rev-vdW-DF2 predicts that $\mathrm{Cl_{Se}}$ (site 2 of 7) in ordered HfSe$_{1.75}$Te$_{0.25}$ in P3m1, no. 156 (14.3% Cl-doped) has an electronic DOS in a window of about ±0.4 eV centered on the Fermi energy of 0.267 states/eV per atom.
r²SCAN predicts that BaMgZn2 in Pnma has a CIE 1976 lightness of 83, a CIELAB a* of -1, a CIE 1976 b* coordinate of 1 and a C* (CIELAB color) of 1.
PBEsol+DMFT gives ordered ZrTa$_{1.5}$Nb$_{0.5}$N in P4mm, no. 99 (biaxial ε$_{∥}$ = -0.8%, (001) plane) a maximum long-time d-shell magnetic moment in the paramagnetic phase of 0.086 Bohr magnetons, a maximum equal-time d-shell moment of 1.717 Bohr magnetons and a mass enhancement factor of 1.015.
HSE06+SOC predicts that n-type conduction in YLiSiO$_{4}$ in P2$_{1}$/c, no. 14 has a thermopower at 900 K for a doping level of 1e+18 cm⁻³ of -566 uV/K, a thermopower at 900 K for a doping level of 1e+19 cm⁻³ of -369 uV/K and a thermopower at 900 K for a doping level of 1e+20 cm⁻³ of -182 uV/K.
r²SCAN gives AgRuO$_{4}$ in I$\bar{4}$, no. 82 (remark: doubtful: it relaxed to a cell whose proportions differ from the given one's by over 8%) an electronic DOS in a window of about ±0.2 eV centered on the Fermi energy of 0.539 states/eV per atom, a spin polarisation of the electronic states near the Fermi level of 90.69 % and a maximum atom-resolved spin moment of 0.477 Bohr magnetons.
the Bethe-Salpeter equation for an X-ray absorption spectrum (on r2SCAN's bands) predicts that SmSF in P4/nmm, no. 129 has a BSE absorption cross-section at the first F K-edge peak of 1.86 Mb.
r²SCAN gives Hg3BeSe4 in I-42m a shear modulus μ of 20 GPa and a Young's modulus of 53 GPa.
r2SCAN+rVV10 gives PtBaTe in P6$_{3}$/mmc, no. 194 a volume of 28.6 Å^3/atom.
As measured, Al2Fe3Si3 (P-1) has a band gap of 0.18 eV (polycrystal, Arrhenius plot of resistivity). HSE06 gives Al$_{2}$Fe$_{3}$Si$_{3}$ in P$\bar{1}$, no. 2 a calculated E$_{g}$ (direct) of 1.16 eV and a bandgap calculated with spin–orbit coupling (SOC) of 1.00 eV.
r2SCAN+rVV10 gives K$_{3}$AuO(110) covered by BeSe(110) a separation work of 0.278 J/m^2, a d$_{min}$ (film–substrate) of 3.39 Å and an interface dipole (ID) of 1.59 eV.
r2SCAN+rVV10 gives Cu$_{3}$PSe$_{3}$S in Cm, no. 8 a volume of 19.3 Å^3/atom.
r²SCAN gives trigonal lithium hexafluorozirconate a maximum phonon frequency of 634 cm-1, an ω$_{LO}$,max at Γ of 634 cm-1, a ⟨ω$_{ph}$⟩ of 298 cm-1, a Debye temperature from the mean lattice vibrational frequency of 571 K, a widest gap in the phonon density of states of 0 cm-1 and a zero-point energy of 55.4 meV/atom.